Calculated properties

When La4RuCuI2 (R-3m) is calculated with r²SCAN, the atomic volume is 32.2 Å^3/atom. When B1 RbBr is calculated with PET-OMAD-S (machine-learned potential), the atomic volume is 40.1 Å^3/atom. Experimentally, it has a volume of 40.65 Å³/atom (diffraction). When InAl2Sb3 (I-4m2, no. 119) is calculated with GGA-PBE, the atomic volume is 32.0 Å^3/atom. We ran vdW-DF3-opt2 on ScSe2S (Cmcm, no. 63) and found that its atomic volume is 19.9 Å^3/atom. When Co2NiGe (Cmcm, no. 63) is calculated with r²SCAN, the atomic volume is 11.3 Å^3/atom. When KSrNi4As4 (Cmmm) is calculated with r²SCAN+rVV10, the atomic volume is 18.5 Å^3/atom. We ran GGA-PBE on Ba2Cd2Bi2Te (R-3m, no. 166) and found that its atomic volume is 38.0 Å^3/atom. When PbTiGeO5 (P1, no. 1) is calculated with r²SCAN, the atomic volume is 12.8 Å^3/atom. When NbRu3Al2 (P-3m1, no. 164) is calculated with PET-OMAD-S (machine-learned potential), the atomic volume is 13.9 Å^3/atom. We ran r²SCAN on RbScF4 (P4/mmm, no. 123) and found that its atomic volume is 18.0 Å^3/atom. We ran r²SCAN on LuCo4B4 (P42/nmc, no. 137) and found that its atomic volume is 9.4 Å^3/atom. We ran r²SCAN on grattarolaite (Fe3O3(PO4)) and found that its atomic volume is 11.5 Å^3/atom. Measurements on it find a volume of 11.54 Å³/atom (diffraction).